## TaVC2 (space group P-3m1), on the lattice of MoVC2
LDA+SOC results
theoretical bandgap: 0.00 eV

## rhombohedral K$_4$CdAs$_2$ (space group R$\bar{3}$m)
HSE results
theoretical bandgap: 1.24 eV

## cubic TiWMoNi (space group F$\bar{4}$3m)
GGA-PBE results
theoretical bandgap: 0.00 eV

## Sr5Ni2Se3 (space group Cmmm)
r²SCAN results
theoretical bandgap: 0.14 eV

## cubic BeHg$_3$Te$_4$ (space group P$\bar{4}$3m)
DFT-LDA results
remark: doubtful: the gap is so narrow that the bands may be crossed or inverted
theoretical bandgap: 0.07 eV

## cubic La$_3$TlH (space group Pm$\bar{3}$m)
r²SCAN results
theoretical bandgap: 0.00 eV

## orthorhombic Sr$_3$YFe$_4$O$_{12}$ (space group Amm2)
r2SCAN+U results
theoretical bandgap: 0.00 eV

## cubic BN (space group F$\bar{4}$3m), biaxial ε$_∥$ = -1%, (110) plane
HSE06@PBE results
theoretical bandgap: 5.76 eV
expt.: unstrained BN (zincblende, F-43m): band gap 6.4 eV (300 K, indirect)

## tetragonal AuGaSiSe$_4$ (space group I$\bar{4}$)
r²SCAN results
theoretical bandgap: 1.49 eV

## trigonal Cs$_2$TiSb$_2$S$_6$ (space group P$\bar{3}$)
DD-r2SCANH with spin-orbit coupling results
theoretical bandgap: 1.97 eV

## gamma-Y$_2$Si$_2$O$_7$(010) (space group P2$_1$/c), 16.2 Å thick layer
r²SCAN results
theoretical bandgap: 4.82 eV

## orthorhombic KCuZrS$_3$ (space group Cmcm)
HSE results
theoretical bandgap: 1.49 eV
expt.: optical gap 1.4 eV (at an unstated temperature, by diffuse reflectance, on a powder)

## tetragonal Gd$_2$Rh$_6$B (space group P4/mmm)
r²SCAN results
theoretical bandgap: 0.00 eV

## LiNO3 (space group R-3c, #167), (0001) biaxial strain, ε = +2.4%
HSE06@PBE results
theoretical bandgap: 5.26 eV

## half-Heusler ScPtSb (space group F$\bar{4}$3m)
HSE results
theoretical bandgap: 0.94 eV

## orthorhombic Ca$_5$MgTi$_6$O$_{18}$ (space group Pmc2$_1$)
HSE results
theoretical bandgap: 4.02 eV

## rhombohedral Sc$_2$InGaS$_6$ (space group R3)
DFT-LDA results
theoretical bandgap: 0.76 eV

## monoclinic SnPO$_3$F (space group Cc)
GGA-PBEsol results
theoretical bandgap: 4.09 eV

## cubic BP, under uniaxial strain of +1% in the [111] direction, other dimensions fixed
HSE results
theoretical bandgap: 2.02 eV
expt.: unstrained BP (F-43m): band gap 2.0 eV (300 K)

## trigonal Li$_2$B$_3$N$_3$Se (space group P321)
r²SCAN results
theoretical bandgap: 3.48 eV

## rhombohedral AgIn$_2$ (space group R3m), external pressure of 2 GPa
PBE+D3(BJ)+SOC results
theoretical bandgap: 0.00 eV
expt.: AgIn2 (C16, I4/mcm) at ambient pressure: band gap 0 eV (a metal, no gap)

## orthorhombic KTaP$_2$O$_6$(P$_2$O$_7$) (space group P2$_1$2$_1$2$_1$)
HSE results
theoretical bandgap: 5.47 eV

## pyrochlore Lu$_2$Ge$_2$O$_7$
r²SCAN results
theoretical bandgap: 4.11 eV

## zinc-blende ZnS (space group F-43m), -1.6% uniaxial strain along [111]
GGA-PBEsol results
theoretical bandgap: 2.04 eV
expt.: unstrained ZnS (β, F-43m): band gap 3.6 eV (0 K)